First-principles data

## Sn2GeSiO8 (Cmmm)
hybrid DFT (HSE06) results
computed smallest direct gap: 3.407 eV

## cubic ScSe(100)/cubic GaP(100) interface
r2SCAN+rVV10 results
shortest distance across: 2.76 Å
interface dipole: -0.812 eV

## NbTiVS6 (Cm), -2.25% uniaxial strain along [010]
PBEsol+DMFT results
computed band gap: 0.00 eV

## C4H7BrINS2 (Cc)
r2SCAN+rVV10 results
volume: 13.8 Å³ per atom
measured: volume = 14.56 Å³/atom (293 K, diffraction)

## GaNaO2 (Pna21)
DFT (r2SCAN) results
computed non-polar reference's band gap: 3.30 eV

## WCoY2O6 (R-3), spins ferromagnetic
DFT (r2SCAN) results
lattice constant a: 5.684 Å
lattice constant c: 12.43 Å
density: 7.399 g/cm³
mean distance to the nearest neighbour: 2.038 Å

## SrNpP2O8 (Cmce)
DFT (r2SCAN) results
sizes of spin moments (with spin-orbit coupling, Np): 2.47 μB

## FeSbTe (P21/c)
hybrid DFT (HSE06) results
lattice constant a: 6.431 Å
lattice constant b: 6.345 Å
lattice constant c: 6.452 Å
density: 8.499 g/cm³
mean distance to the nearest neighbour: 2.506 Å
β of the conventional cell: 115.0 °
measured: density = 7.97 g/cm³ (arsenopyrite type, 298 K, X-ray density)